Experimentally, Ba3Y4O9 (R3) has a band gap of 5.59 eV (powder, diffuse reflectance). According to RS-DDH, Ba₃Y₄O₉ (space group R3) has a theoretical widest gap near the Fermi level of 5.691 eV and a theoretical gap between filled and empty levels of 5.691 eV.
In the lab, Gd2O3 (Ia-3) shows a static permittivity of 12 (approximate). At the GGA-PBEsol level, hexagonal gadolinium(III) oxide shows a static dielectric constant of 22.
At the r²SCAN+rVV10 and r²SCAN level, Cd4Te2SeS (space group I-42m) shows an electron Frohlich coupling of 0.352, an electron polaron binding of 9.0 meV, an electron polaron mass of 0.11 m_e, a hole Frohlich coupling of 0.803, a hole polaron binding of 21 meV and a hole polaron mass of 0.56 m_e.
According to r²SCAN, Ir₃S₄ (space group C2/m) has a mean Bader basin volume (Ir) of 16.2 Å³ and a mean Bader basin volume (S) of 16.0 Å³.
At the r²SCAN+rVV10 level, amorphous Si–C–O–H (24 at.% Si, 52 at.% C, 5 at.% O and 19 at.% H, density 2.405 g/cm³) (remark: a learned potential made the glass) shows a Young's modulus of 185.096 GPa, a mean bond length of 1.757 Å, a formation energy of 0.077 eV/atom and a pressure of 2.114 GPa.
At the GGA-PBEsol level, CoInSb (space group F-43m) shows a volume of 19 Å³ per atom.
According to r²SCAN+rVV10, Bi₃InSn₂Se₈ (space group C2/m) has a field gradient Vzz (In) of 3.10 ×10²¹ V/m², a field gradient's asymmetry (In) of 0.40, a quadrupole coupling size (In) of 57.8 MHz, a highest NQR line (In) of 9.51 MHz, a field gradient Vzz (Sn) of -15.2 ×10²¹ V/m² and a field gradient's asymmetry (Sn) of 0.01.
According to r²SCAN+rVV10, La2Sc2Bi2P (space group I4/mmm) has an elastic constant (C11) of 150 GPa, an elastic constant (C12) of 25.8 GPa, an elastic constant (C13) of 20.2 GPa, an elastic constant (C33) of 147 GPa, an elastic constant (C44) of 17.9 GPa and an elastic constant (C66) of 37.7 GPa.
According to r²SCAN, Ta₆C₅ (space group P3₁12) has a resistivity times mean free path along worst axis of 48.8 ×10⁻¹⁶ Ω m².
According to r²SCAN, AuSn₅Ge (space group P3m1) has a volume of 31 Å³ per atom.
At the r²SCAN+rVV10 level, In2Se2S (space group C2/m) (at 600 K) shows a lattice thermal conductivity (b) of 1.9 W/(m K).
At the r²SCAN level, Zr₂Co₃Ru (space group R-3m) shows a Curie temperature of 496 K, a mean field temperature of 795 K, a Curie Weiss temperature of 795 K and a magnon bandwidth of 505 meV.